Calculated properties

crystal & space group & case & observed & functional & remark & result \\
\hline
O3-NaCoO2 & R-3m & - & - & r2SCAN+U & - & net spin moment 0.00 μ_B/atom \\
ordered AlP$_{0.5}$As$_{0.5}$ & P$\bar{4}$m2, #115 & +1.5% equibiaxial strain in (001) & - & PBEsol & - & volume 21.9 A^3/atom \\
ZnMn$_{2}$F$_{6}$ & P4$_{2}$/mnm, #136 & - & - & r2SCAN & - & largest atom-resolved magnetic moment 4.22 μB; μ_0M_s 0.00 T; energy gain of the FM state over the most stable alternative spin configuration -15 meV per magnetic atom \\
Li5Cr2H13 & P1 & - & - & r2SCAN & - & E$_{form}$ -0.25 eV/atom \\
NaVBr$_{3}$ & Cmcm, #63 & - & - & r2SCAN+rVV10 & - & ρ$_{calc}$ 3.65 g/cc; E$_{coh}$ per atom 3.46 eV/atom \\
Bi$_{2}$S$_{3}$ & R$\bar{3}$m, #166 & two-dimensional (2D) nanosheet, layer number N = 1 & - & LDA & - & surface EA 5.61 eV \\
CaMnAl & Imma & - & - & r2SCAN & - & net spin moment 0.00 μ_B/atom \\
C15 LaPt2 & Fd-3m & - & - & PBEsol & - & density of electronic states g(E) within roughly 0.2 eV on either side of the Fermi level 0.365 states/eV per atom; shear modulus (VRH average) 72.59 GPa; Young's modulus (Voigt–Reuss–Hill average) 190.0 GPa; stiffness matrix element C11 240.2 GPa; stiffness matrix element C12 127.9 GPa; stiffness matrix element C44 86.22 GPa \\
SbO$_{2}$ & Pnna, #52 & - & SbO2 (cervantite, Pna21): refractive index = 2 (at 589 nm) & an independent-particle absorption spectrum (r2SCAN+rVV10, shifted to HSE06's gap) & - & birefringence at 589 nm 0.117; real refractive index (589 nm) 2.21; computed absorption onset offset E$_{onset}$ − E$_{g}$ 0.14 eV \\
NaLiZn$_{2}$P$_{2}$ & P6$_{3}$mc, #186 & - & - & r2SCAN+rVV10 & - & static relative permittivity 12.8 \\
ScRuSi & Pnma, #62 & - & - & r2SCAN & - & ρ$_{calc}$ 6.04 g/cc; formation energy ΔE$_{cp}$ relative to the most competing phases 32 meV per atom; E$_{coh}$ per atom 5.93 eV/atom; DOS at E$_{F}$ 0.81 per eV per atom \\
Ac$_{2}$NiMnO$_{6}$ & R$\bar{3}$, #148 & - & - & r2SCAN+U & - & μ_0M_s 0.48 T; energy gain of the FM state over the most stable alternative spin configuration 42 meV per magnetic atom \\
SrCaTl14 & P4mm & - & - & r2SCAN & - & E$_{form}$ -0.14 eV/atom \\
rock salt LiCl & Fm$\bar{3}$m, #225 & under 5 GPa & LiCl (Fm-3m): highest zone-centre phonon = 201 cm⁻¹ (film, far-infrared transmission) & PBE & without LO-TO splitting & maximum zone-center phonon frequency (no LO-TO splitting) 252 cm-1 \\
La2C2I & C2/m & - & - & r2SCAN+rVV10 & - & ρ$_{calc}$ 5.96 g/cc; formation energy ΔE$_{cp}$ relative to the most competing phases 16 meV per atom; E$_{coh}$ per atom 5.97 eV/atom; DOS at E$_{F}$ 0.40 per eV per atom \\
LiCoAl2 & Fm-3m & - & - & r2SCAN & - & E$_{form}$ -0.31 eV/atom \\
rhombohedral NaN$_{3}$ & - & - & formation enthalpy = 21.71 kJ/mol, or 0.05625 eV/atom (298 K) & r2SCAN+rVV10 & - & E$_{form}$ -0.17 eV/atom \\
FeCl$_{2}$ & P2$_{1}$/c, #14 & - & FeCl2 (CdCl2 type, R-3m): density = 3.16 g/cm³ (artificial material); FeCl2 (R-3m): cohesive energy = 234 kcal/mol (298 K) & r2SCAN+rVV10 & - & ρ$_{calc}$ 3.34 g/cc; E$_{coh}$ per atom 3.67 eV/atom \\
ZnF$_{2}$ & P$\bar{3}$m1, #164 & - & ZnF2 (P42/mnm): cohesive energy = 3.63 eV per atom (heats of formation); ZnF2 (rutile, P42/mnm): density = 4.952 g/cm³ (298 K, X-ray) & PBE & - & ρ$_{calc}$ 3.80 g/cc; formation energy ΔE$_{cp}$ relative to the most competing phases 66 meV per atom; E$_{coh}$ per atom 3.37 eV/atom \\
LiNbCo2 & Fm-3m & no spin & - & r2SCAN & - & volume 12.2 A^3/atom \\
Ba$_{2}$HfSe$_{4}$ & I4/mmm, #139 & - & - & r2SCAN+rVV10 & - & net spin moment 0.00 μ_B/atom \\
PbSb$_{2}$O$_{6}$ & P$\bar{3}$1m, #162 & - & - & HSE03 & - & computed lowest direct bandgap 3.347 eV \\
LiNiTiO4 & Imma & - & - & r2SCAN+U & - & net spin moment 0.14 μ_B/atom \\
SiS$_{2}$ & P4$_{2}$/nmc, #137 & two-dimensional (2D) nanosheet, 2 ML & - & PBE+D3(BJ) & - & cleaving energy 0.32 J/m² \\
MgNiZnSi & P6$_{3}$mc, #186 & - & - & phonons alone in r2SCAN, at 300 K & - & mean free path of conduction electrons at 300 K with the r2SCAN meta-GGA 11.7 nm \\
Ti$_{4}$ON$_{3}$ & Pm$\bar{3}$m, #221 & - & - & r2SCAN & - & net spin moment 0.00 μ_B/atom \\
Cs2 I6 K1 Sc1 & Fm-3m & - & - & r2SCAN+rVV10 & - & ρ$_{calc}$ 4.01 g/cc; formation energy ΔE$_{cp}$ relative to the most competing phases 40 meV per atom; E$_{coh}$ per atom 3.17 eV/atom \\
LuOBr & Pmmn & - & - & HSE06 & - & computed lowest direct bandgap 5.80 eV \\
YNbN$_{2}$I$_{2}$ & C2/m, #12 & - & - & HSE06 & - & computed band gap E$_{g}$ 2.71 eV \\
Sc$_{3}$N$_{2}$H$_{2}$ & R$\bar{3}$m, #166 & - & - & PBE & - & net spin moment 0.00 μ_B/atom \\
orthorhombic ZnGeN$_{2}$ & - & - & - & r2SCAN & - & modulus of rigidity 104 GPa; Young's modulus 262 GPa \\
PdBi$_{2}$ & I4/mmm, #139 & compare: structure & - & PBEsol against the same structure & - & relative energy ΔE$_{PBEsol}$ referenced to the lower-energy structure reported for the trial 42 meV per atom \\